{"formula": "ordered Sn0.75Ge0.25O2", "sg": "No. 71", "xc": "r²SCAN", "rate of change of the top mode's frequency with pressure [cm-1/GPa]": 6.1, "mode Grüneisen parameter of the highest-frequency phonon": 1.58, "min. Grüneisen γ (modes ≥ 50 cm-1)": -5.4, "K [GPa]": 208}
{"formula": "Ru2EuSi2", "sg": "No. 139", "xc": "r²SCAN", "rate of change of the top mode's frequency with pressure [cm-1/GPa]": 2.7, "mode Grüneisen parameter of the highest-frequency phonon": 0.72, "min. Grüneisen γ (modes ≥ 50 cm-1)": 0.63, "K [GPa]": 107}
{"formula": "ordered Ba0.5Ca0.5O", "sg": "No. 62", "xc": "r²SCAN", "rate of change of the top mode's frequency with pressure [cm-1/GPa]": 7.9, "mode Grüneisen parameter of the highest-frequency phonon": 1.30, "min. Grüneisen γ (modes ≥ 50 cm-1)": -0.4, "K [GPa]": 83}
{"formula": "Mg5SrSb4", "sg": "No. 164", "xc": "r²SCAN+rVV10", "rate of change of the top mode's frequency with pressure [cm-1/GPa]": 5.4, "mode Grüneisen parameter of the highest-frequency phonon": 0.95, "min. Grüneisen γ (modes ≥ 50 cm-1)": 0.93, "K [GPa]": 45}
{"formula": "CuBa2O4", "sg": "No. 139", "xc": "r²SCAN", "rate of change of the top mode's frequency with pressure [cm-1/GPa]": 6.0, "mode Grüneisen parameter of the highest-frequency phonon": 1.28, "min. Grüneisen γ (modes ≥ 50 cm-1)": 1.04, "K [GPa]": 99}
{"formula": "Sn2Be2As3P", "sg": "No. 5", "xc": "r²SCAN", "rate of change of the top mode's frequency with pressure [cm-1/GPa]": 13.8, "mode Grüneisen parameter of the highest-frequency phonon": 1.80, "min. Grüneisen γ (modes ≥ 50 cm-1)": -0.6, "K [GPa]": 71}
{"formula": "CuNi", "sg": "No. 194", "xc": "r²SCAN", "rate of change of the top mode's frequency with pressure [cm-1/GPa]": 3.5, "mode Grüneisen parameter of the highest-frequency phonon": 2.29, "min. Grüneisen γ (modes ≥ 50 cm-1)": 1.6, "K [GPa]": 192}
{"formula": "BaSb3", "sg": "No. 12", "xc": "r²SCAN+rVV10", "rate of change of the top mode's frequency with pressure [cm-1/GPa]": 3.4, "mode Grüneisen parameter of the highest-frequency phonon": 0.70, "min. Grüneisen γ (modes ≥ 50 cm-1)": -0.2, "K [GPa]": 33}
{"formula": "antifluorite Mg2Ge", "xc": "r²SCAN", "rate of change of the top mode's frequency with pressure [cm-1/GPa]": 6.1, "mode Grüneisen parameter of the highest-frequency phonon": 1.30, "min. Grüneisen γ (modes ≥ 50 cm-1)": 1.3, "K [GPa]": 56, "measured": "bulk modulus 54.6 GPa (single crystal, from measured single-crystal elastic constants)"}
{"formula": "Pt2Nb", "sg": "No. 71", "xc": "r²SCAN", "rate of change of the top mode's frequency with pressure [cm-1/GPa]": 1.9, "mode Grüneisen parameter of the highest-frequency phonon": 2.61, "min. Grüneisen γ (modes ≥ 50 cm-1)": 2.2, "K [GPa]": 261}
{"formula": "CaFe2Si2", "sg": "I4/mmm", "xc": "r²SCAN", "rate of change of the top mode's frequency with pressure [cm-1/GPa]": 4.8, "mode Grüneisen parameter of the highest-frequency phonon": 1.25, "min. Grüneisen γ (modes ≥ 50 cm-1)": 1.25, "K [GPa]": 93}
{"formula": "beta-Ti3Au", "sg": "Pm-3n", "xc": "r²SCAN", "rate of change of the top mode's frequency with pressure [cm-1/GPa]": 1.9, "mode Grüneisen parameter of the highest-frequency phonon": 0.92, "min. Grüneisen γ (modes ≥ 50 cm-1)": 0.92, "K [GPa]": 146}
{"formula": "moncheite (PtTe2)", "xc": "r²SCAN+rVV10", "rate of change of the top mode's frequency with pressure [cm-1/GPa]": 2.2, "mode Grüneisen parameter of the highest-frequency phonon": 0.58, "min. Grüneisen γ (modes ≥ 50 cm-1)": -0.4, "K [GPa]": 45}
{"formula": "Hg4TeSe2S", "sg": "No. 121", "xc": "r²SCAN+rVV10", "rate of change of the top mode's frequency with pressure [cm-1/GPa]": 9.3, "mode Grüneisen parameter of the highest-frequency phonon": 2.00, "min. Grüneisen γ (modes ≥ 50 cm-1)": 1.2, "K [GPa]": 53}
{"formula": "Ta3TiC4", "sg": "No. 221", "xc": "r²SCAN", "rate of change of the top mode's frequency with pressure [cm-1/GPa]": 3.0, "mode Grüneisen parameter of the highest-frequency phonon": 1.54, "min. Grüneisen γ (modes ≥ 50 cm-1)": 1.4, "K [GPa]": 323}
{"formula": "Y2Ir2O7", "sg": "Fd-3m", "xc": "r²SCAN", "rate of change of the top mode's frequency with pressure [cm-1/GPa]": 5.1, "mode Grüneisen parameter of the highest-frequency phonon": 1.65, "min. Grüneisen γ (modes ≥ 50 cm-1)": 0.67, "K [GPa]": 217}